monoclinic Tl2MgSiSe4 in C2, no. 5 / r2SCAN+rVV10 / density 5.67 g/cm³ / cohesive energy 3.50 eV/atom
trigonal TiWC in P3m1, no. 156 / DFT (PBEsol) / lowest optical phonon at the zone centre (negative if imaginary) 186.0 cm⁻¹
trigonal Li3YAs2 in P-3m1, no. 164 / r2SCAN meta-GGA / formation energy -1.16 eV/atom
Tc4RuB2 in C2/c, pair: Ru Tc / a learned potential / cost of the cheapest exchange of two atoms by a learned potential, in cells that it relaxed and DFT didn't -0.10 eV / height of the lowest other order in the smallest cells, or in any if it lies clearly below the crystal, by a learned potential, in cells that it relaxed and DFT didn't -12 meV per atom
orthorhombic K2Li2TiS4 in Ibam, no. 72 / HSEsol / volume 22.5 Å³/atom
cubic Laves phase LaAl2 in Fd-3m, no. 227 / DFT (PBEsol) / density of states within about 0.2 eV of the Fermi level 0.642 states/eV per atom / shear modulus (Hill average) 48.63 GPa / Young's modulus (Hill average) 119.0 GPa / elastic constant C11 146.5 GPa / elastic constant C12 34.36 GPa / elastic constant C44 44.21 GPa [measured: C11 144 GPa]
Ca3AsN in Pm-3m / r2SCAN+rVV10 / density 3.30 g/cm³ / energy above competing phases 6 meV/atom / cohesive energy 4.22 eV/atom
cubic WH2 in Fm-3m, no. 225 / r2SCAN meta-GGA / bulk modulus 248 GPa
AlB2-type HfB2 in P6/mmm, -0.8% uniaxial strain along [0001] / r2SCAN meta-GGA / resistivity from phonons at 300 K (in the basal plane) 4.594 μΩ cm / resistivity from phonons at 300 K (along c) 5.607 μΩ cm / electron-phonon coupling constant λ 0.133 / electrons' mean free path at 300 K 47.10 nm [measured: unstrained HfB2 (P6/mmm): resistivity 8.8 μΩ cm (293 K); unstrained HfB2 (hexagonal, P6/mmm): resistivity 9 μΩ cm]
Heusler TiNi2Sn, at 6 GPa / PET-OMAD-S (machine-learned potential) / volume 13.3 Å³/atom [measured: TiNi2Sn (Fm-3m) at ambient pressure: volume 14.11 Å³/atom (diffraction)]
rhombohedral TiFeI6 in R3, no. 146, 2D sheet, 2 layers / rVV10 / cleavage energy 0.34 J/m2
tetragonal ScCu4Al8 in I4/mmm, no. 139 / r2SCAN meta-GGA / volume 14.6 Å³/atom
L12 TaCo3 in Pm-3m / DFT (PBE) / magnetic moment 0.00 μB/atom
hexagonal CaLaNi4 in P6_3mc, no. 186 / r2SCAN meta-GGA / magnetic moment 0.00 μB/atom
tetragonal KTaN2 in I-42d, no. 122, gap: own, wavelength: 589, thickness: 500 / r2SCAN with independent particles and r2SCAN's gap, where absorption reaches 1 per μm / photon energy at which absorption reaches 1 per μm 3.15 eV
MoS2: monolayer MoS2 with 1 Cl, 1 N and 1 H added, and 1 S removed, structure f4a218 / r2SCAN meta-GGA / energy from the start -5.99 eV